* BaMg2MnH8 (space group #164): r2SCAN Bader partial charge averaged over Ba sites 1.49 e, Bader partial charge averaged over Mg sites 1.68 e, Bader partial charge averaged over Mn sites 0.43 e, Bader partial charge averaged over H sites -0.66 e
* TiFeAs (space group #129): r2SCAN density of states at the Fermi level 0.26 per eV per atom
* Ca3Zn2Ge3 (space group #63): r2SCAN Ca 3d partial density of states at the Fermi level per eV per Ca atom 0.083, Zn 3d partial density of states at the Fermi level per eV per Zn atom 0.003, Ge 4s partial density of states at the Fermi level per eV per Ge atom 0.013, Ge 4p partial density of states at the Fermi level per eV per Ge atom 0.060
* MnZnSe2 (space group #115): HSE06 (remark: not the ground state) reciprocal of the direction-averaged inverse hole effective mass 0.387 m_e, largest atomic spin magnetic moment 4.526 Bohr magnetons
* diopside (CaMgSi2O6) (space group C2/c): r2SCANh (remark: of the electrons alone, at long wavelengths) refractive index (RI) 1.67, birefringence δ 0.0341; vs measured: refractive index 1.695 (powder, white light), size of the birefringence 0.03 (diopside, at 589 nm)
* RbBaTaO4 (space group #129): HSE06 calculated Eg^dir 3.76 eV
* Ba3In4O9 (space group #155): r2SCAN+rVV10 compression modulus 125 GPa
* Sr6Os2ON6 (space group R-3): r2SCAN EFG Vzz (Sr) -4.91 ×10²¹ V/m², electric field gradient asymmetry η at the strontium nucleus 0.24, size of the Sr NMR quadrupolar coupling CQ 36.2 MHz, position of the highest-frequency peak in the strontium NQR spectrum 6.00 MHz, EFG Vzz (O) 0.39 ×10²¹ V/m², electric field gradient asymmetry η at the oxygen nucleus 0.00
* cesium osmiamate (CsOsO3N) (space group #62): r2SCAN energy above the ground-state hull 112 meV per atom, crystal binding energy relative to isolated atoms 4.76 eV per atom, ρ 5.16 g cm⁻³, heat of formation with spin-orbit effects included -1.073 eV per atom
* IrSbTe (space group #198), Te vacancy: r2SCAN with HSE06 band edges (remark: further charges may be stable) (2+/+) level relative to the valence band maximum 0.44 eV, (2+/+) level's depth below the conduction band minimum 0.82 eV, (+/0) level relative to the valence band maximum 0.55 eV, (+/0) level's depth below the conduction band minimum 0.71 eV
* BaGaSnH (space group #156): r2SCAN conduction-band density-of-states effective mass 0.070 m_e, conduction-band effective DOS at 300 K 4.6e+17 cm^-3, ΔE to next CB 1.03 eV, effective mass (holes) 0.19 m_e, m*_DOS,h 0.40 m_e, effective density of states in the valence band at 300 K 6.4e+18 cm^-3
* Ba(110)/B-ended VB2(0001) stack: r2SCAN+rVV10 interfacial work of separation 2.89 J/m^2, interfacial work of adhesion (bounded above by 2γ of the metal) 0.80 J/m^2, wetting angle 0 deg, separation between the metal and substrate slabs 2.39 angstrom
* ZnSiAsP (space group I212121), As vacancy: r2SCAN with HSE06 band edges (+/0) level relative to the valence band maximum 0.75 eV, (+/0) level's depth below the conduction band minimum 1.06 eV, (0/−) level relative to the valence band maximum 0.95 eV, (0/−) level's depth below the conduction band minimum 0.87 eV
* Ruddlesden–Popper Ba3Sn2O7: r2SCAN static εr 17.2
* LaAu2Al (space group Pnma): r2SCAN enthalpy of formation -0.79 eV per atom
* Gd2SiO4Te (space group #57): r2SCAN antiferromagnetic ordering temperature 5.3 K, mean-field ordering temperature 8.7 K, Curie-Weiss temperature θCW -9.5 K
* CsRb3Cu2Sn2 (space group #6), +1% biaxial strain in the (010) plane, other dimensions held: N12 DOS near EF (about ±0.2 eV) 0.720 states/eV per atom
* NaTmS2 (space group R-3m), at 600 K: r2SCAN cubic force at classical thermal amplitudes (% of harmonic) 28, % of heat-carrying phonon scattering from 4ph processes 16, tunnelling contribution as a percentage of thermal conductivity 6
* MgZn3 (space group #194): r2SCAN interband contribution to ε2 at 3 eV 17, interband contribution to ε2 at 5 eV 2.2
* AgBiOSe (space group #129), -3% biaxial strain in the (110) plane: mBJ calculated E_gap 1.06 eV; vs measured: unstrained AgBiOSe (P4/nmm): band gap 0.96 eV (powder, optical characterization)
* Sr2AuSn (space group #123): r2SCAN calculated E_gap with SO coupling 0.00 eV
* Zn4Te3Se (space group P-43m), at 600 K: r2SCAN+rVV10 Λ_median of heat-carrying phonons 95 nm, median phonon group velocity (heat-carrying modes) 2.1 km s⁻¹, median phonon lifetime (heat-carrying modes) 47 ps
* RbMg4P3 (space group #123): r2SCAN+rVV10 compression modulus 34 GPa
* Li5MoO5 (space group C2/m): r2SCAN+U cell volume per atom 9.5 Å3/atom